First-principles data

Formula & Space group & System & expt. & Functional & Remark & Result \\
\hline
B1 Pd6 Y2 & Fm-3m & wavelength: 633, thickness: 10 & - & DFT-PBEsol & - & C* value in CIELAB colour space 8; solar absorption efficiency of a flat surface 47 %; visible light transmittance of a film 10 nm thick 23 %; photon-energy span of the hyperbolic band 0.00 eV; ΔR between polarizations at 633 nm 0 points \\
antipovite (Cu$_{5}$O$_{2}$(PO$_{4}$)$_{2}$) & - & - & - & DFT (r2SCAN) & - & E$_{form}$ -1.4 eV/atom \\
potassium metagallate & R-3m & - & KGaO2 (Pbca): volume 15.07 Å³/atom (diffraction) & DFT (r2SCAN) & - & volume per atom 12 Å³ per atom \\
antimony trisulfide & C2/m & sheet, 1 monolayer & - & PET-OMat-S+D3(BJ) (machine-learned potential) & - & cleavage energy E$_{cl}$ 0.3 J/m² \\
B6 Cd1 O10 & C2 & - & - & hybrid DFT (HSE06) & - & calculated bandgap energy 5.7 eV \\
LuCo(BO3)2 & R-3 & - & - & DFT (r2SCAN) & - & volume per atom 9 Å³ per atom \\
LiIrTl2H6 & P-3m1 & - & - & hybrid DFT (HSE06) & - & calculated bandgap energy 2.5 eV \\
Bi1 Ca5 Sb2 & I4/mcm & - & - & r2SCAN+rVV10 & - & volume per atom 31 Å³ per atom \\
Ir3 N1 Zr5 & P6$_{3}$/mcm & - & - & r2SCAN, quasi-harmonic to first order & - & mean linear thermal expansion coefficient at room temperature from r2SCAN 9.4 ppm/K; r2SCAN average linear TEC in the range 300–1000 K 9.9 ppm/K; thermodynamic Gruneisen parameter γ$_{th}$ at room temperature from the r2SCAN meta-GGA 2.32; r2SCAN thermal pressure coefficient at room temperature 5.30 MPa/K \\
C3 Ca2 Li2 O9 & R3 & - & - & DFT-PBEsol & - & density ρ 2.54 g cm⁻³ \\
Ag1 Pt1 & P4/mmm & in the PtZn lattice & - & DFT (LDA) & - & basal-plane ρλ 6.636 10⁻¹⁶ Ω m²; ρλ figure of merit for c-axis transport 7.678 10⁻¹⁶ Ω m² \\
B2 Se6 Sr3 & R-3c & - & - & an independent-particle absorption spectrum (r2SCAN+rVV10, shifted to HSE06's gap) & - & birefringence (λ = 589 nm) 0.439; real part of the complex refractive index at 589 nm 2.37; calculated absorption onset offset E$_{onset}$ − E$_{g}$ 0.27 eV \\
antifluorite magnesium silicide & - & uniaxially strained by -2.4% along [111] & - & PET-OMat-S (machine-learned potential) & - & energy difference ΔE with respect to the unstrained lattice 3.990 meV atom⁻¹; uniaxial stress (tension positive) -2.455 GPa \\
magnesium metaborate & Pc & - & - & DFT (r2SCAN) & - & calculated bandgap energy 7.2 eV \\
Al3P2As & Imm2 & - & - & DFT-PBEsol & without LO-TO splitting & top zone-centre optical mode 431 cm^-1 \\
Au1 H1 Si1 Y1 & P-3m1 & - & - & DFT (r2SCAN) & - & 300 K resistivity of 8-nm-wide square nanowires calculated with the r²SCAN functional 61.6 μΩ·cm \\